Computed values

dimolybdenum nitride [Pmmn, orthorhombic]; DFT-r2SCAN; energy of formation: -0.36 eV per atom [experimental value: Mo2N (phase not stated): formation enthalpy -19.5 kcal/mol (298.15 K, combustion calorimetry)]
La8Mg2Zn [C2/m, monoclinic]; DFT-r2SCAN; unscreened plasma energy of free electrons: 2.43 eV; least unscreened plasma energy over polarisations: 2.16 eV; lowest plasmon: 10.48 eV; plasmonic quality −ε1/ε2 at 633 nm: 0.59; sunlight absorbed by an opaque piece: 32 %; daylight through a 10 nm film: 22 %
LaPtSbO6 [P312, trigonal]; DFT-r2SCAN; energy above hull: 0.0 meV/atom; cohesive energy: 5.20 eV/atom; density: 7.30 g/cm³; formation energy with spin-orbit coupling: -1.966 eV/atom
Pt2Bi3 [R-3c]; r2SCAN+rVV10; calculated band gap: 0.00 eV
RuFeCo4 [Pmmm, orthorhombic]; DFT-r2SCAN; net moment: 1.74 μB per atom
NaMgAlH6 [P42nm, tetragonal]; DFT-r2SCAN; electrons per atom (filled shells, Al 3p): 2.0; band centre from the valence band top (filled shells, Al 3p): -2.89 eV; electrons per atom (filled shells, H 1s): 1.4; band centre from the valence band top (filled shells, H 1s): -2.15 eV
V2O3(SO4)2 [P21/c]; DFT-r2SCAN; elastic constant (C11): 81.4 GPa; elastic constant (C12): 35.0 GPa; elastic constant (C13): 32.6 GPa; elastic constant (C22): 60.9 GPa; elastic constant (C23): 38.8 GPa; elastic constant (C33): 65.1 GPa
C12H6O4S4 [P21/c, monoclinic]; r2SCAN+rVV10; hole mass (along b): 0.81 m_e; hole mass (at 6° from the normal to the ab plane): 1.1 m_e; hole mass (at 6° from a): 11 m_e
MnCo2Ga3 [P4/mmm, tetragonal]; r2SCAN+DMFT at 600 K with a fixed double counting, paramagnetic; paramagnet's gap by DMFT: 0.0 eV; instantaneous local moment by DMFT: 3.106 μB; lasting local moment by DMFT: 2.72 μB
ZrHf2Zn3 [P4/mmm], on the lattice of ZrTi2Zn3; DFT-r2SCAN; calculated band gap: 0.00 eV
double perovskite Ba2GdSbO6; DFT-PBEsol; net moment: 0.70 μB per atom
TaIr [I41/amd, tetragonal]; DFT-PBEsol; lowest optical phonon at the zone centre (negative if imaginary): 110.3 cm⁻¹; resistivity from phonons at 300 K (in the basal plane): 24.61 μΩ cm; resistivity from phonons at 300 K (along c): 26.42 μΩ cm; electron-phonon coupling constant λ: 0.637; electrons' mean free path at 300 K: 5.027 nm
Sr2Ag2TeSeF2 [P4mm, tetragonal]; r2SCAN shifted to the HSE06 gap; refractive index at long wavelengths: 2.38; electronic permittivity: 5.67; refractive index at 589 nm: 2.61; birefringence at long wavelengths: 0.006; birefringence at 589 nm: 0.099; onset of direct absorption at 1 per μm: 1.98 eV
Rb4Tc6S13 [C2/c, monoclinic]; DFT-r2SCAN; volume: 24.8 Å³ per atom
MgMnN2 [I-42d]; DFT-r2SCAN; net moment: 0.00 μB per atom
Hf6Zr2Fe [P-62m, hexagonal]; DFT-r2SCAN; energy of formation: 0.05 eV per atom
Bi2PoTe2 [R-3m, rhombohedral]; r2SCAN+rVV10 (remark: without spin-orbit coupling); calculated band gap: 0.50 eV
LiLaOTe [P4/nmm, tetragonal]; DFT-r2SCAN; hole mass (in the ab plane): 0.45 m_e; hole mass (along c): 1.7 m_e
Sr2MgGa2 [C2/m, monoclinic]; DFT-r2SCAN; absorption of a small sphere in water (400 to 700 nm): 20 μm²/μm³; absorption of a small sphere in water (700 to 1350 nm): 6.9 μm²/μm³
CaLa4Te5 [I4/mmm]; DFT-r2SCAN; resistivity at 300 K: 40.0 μΩ cm
BiCu3O4 [P1, triclinic]; r2SCAN+rVV10; density: 7.21 g/cm³; energy above competing phases: 93 meV/atom; cohesive energy: 4.13 eV/atom; states at Fermi level: 0.19 per eV per atom
boron nitride [Fmm2, orthorhombic]; rVV10 (remark: without LO-TO splitting); top optical phonon: 1323 cm⁻¹ [experimental value: BN (hexagonal layered (h-BN), P63/mmc): highest zone-centre phonon 1365 cm⁻¹ (powder, Raman spectroscopy)]
Pt3TeS2Se3 [P3m1, trigonal]; BEEF-vdW (remark: doubtful); density of states within about 0.4 eV of the Fermi level: 0.262 states/eV per atom
Y(OH)3 [R-3]; DFT-HSE06; calculated band gap: 6.71 eV
CaGeO3 [P-1]; DFT-r2SCAN; shear modulus: 36.0 GPa; Young's modulus: 92.8 GPa; Poisson ratio: 0.29; density: 3.96 g/cm³; hydrostatic bulk modulus: 71.2 GPa; universal anisotropy index: 1.2 [experimental value: density 3.75 g/cm³ (wollastonite type), bulk modulus 82 GPa (wollastonite); CaGeO3 (perovskite, Pnma): shear modulus 109 GPa (isotropic aggregate value)]
24R-SiC [R3m], Ni on Si's site, site 3a at 0 0 0.71; r2SCAN with HSE06 band edges; emission width at 300 K (hole capture at charge -1): 0.36 eV
PN4H8I [P4/nbm, tetragonal]; r2SCAN+rVV10; shear modulus: 5.0 GPa; Young's modulus: 13.3 GPa; Poisson ratio: 0.33; density: 2.20 g/cm³; hydrostatic bulk modulus: 10.7 GPa; universal anisotropy index: 3.2
CsLiPbS2 [C2/m]; DFT-HSE06; calculated band gap: 2.61 eV
AgMg2AlTe4 [I-42m], holes; HSE06 with spin–orbit coupling; highest power factor over relaxation time (with a coefficient of at least 100 microvolt per K, 300 K): 7.5 ×10¹⁰ W/(m K² s)
AISe [P3m1, trigonal]; TASK; density of states within about 0.2 eV of the Fermi level: 0.120 states/eV per atom
NaPrTe2 [Fd-3m, cubic], Sb substitutional on Te (Sb_Te), in the growth environment that most promotes this defect; r2SCAN+rVV10 with HSE06 band edges (remark: further charges may be stable); formation energy with Fermi level at valence band top (charge +3): 1.09 eV; formation energy with Fermi level at valence band top (charge +2): 1.07 eV; formation energy with Fermi level at valence band top (charge +1): 1.19 eV; formation energy with Fermi level at valence band top (charge 0): 1.26 eV; formation energy with Fermi level at valence band top (charge -1): 1.93 eV
Sb2Al3P5 [I-4m2, tetragonal], at p = 3 GPa; optB88-vdW; density of states within about 0.2 eV of the Fermi level: 0.154 states/eV per atom